Computed values

Compound, Space group, System, Functional, Remark, Volume per atom [Å³/atom], experiment
V2NbGa2, P4/mbm, "ε_[110] = -0.8%, uniaxial", SevenNet-0 (machine-learned potential), doubtful: it relaxed to a cell whose proportions differ from the given one's by over 8%, 15.2, -
NaMgAsO4, Pnma, -, DFT (r2SCAN), -, 11.9, -
Pb6CdSTe6, R3m, biaxially strained by +1.5% in the (0001) plane, hybrid DFT (HSE06), -, 32.8, -
BaSr2CrO5, I4/mcm, -, r²SCAN+U, -, 15.5, -
Cd2AgZn, Pm, -, DFT (r2SCAN), -, 18.4, -
Sc2SiGeSe6, R3, biaxially strained by -4.5% in the (0001) plane, MACE-MPA-0+D3(BJ) (machine-learned potential), -, 22.1, -
Cu3AsTe2Se2, C2, +1% uniaxial strain along [001], DFT (PBEsol), -, 23.4, -
Na2PtH2, I4/mmm, -, DFT (r2SCAN), -, 14.2, -
PdGeAs2, Pna21, -, r²SCAN+rVV10, -, 18.9, -
Ga4Al3NAs6, R3m, -, DFT (r2SCAN), -, 21.0, -
GaIn5P3Sb3, Pmm2, -, DFT (PBEsol), -, 28.8, -
Na2GeP2, Ibam, -, DFT (r2SCAN), -, 23.1, -
W3MoS8, P-6m2, -, r²SCAN+rVV10, -, 18.1, -
Se, P3221, -, PET-OMat-S+D3(BJ) (machine-learned potential), doubtful: it relaxed to a cell whose proportions differ from the given one's by over 8%, 27.5, "Se (P21/c): volume = 29.25 Å³/atom (150 K, diffraction)"
CH3I, Pnma, -, r²SCAN+rVV10, -, 15.0, -
Ga2Al4O9, P-3c1, -, DFT (r2SCAN), -, 8.9, -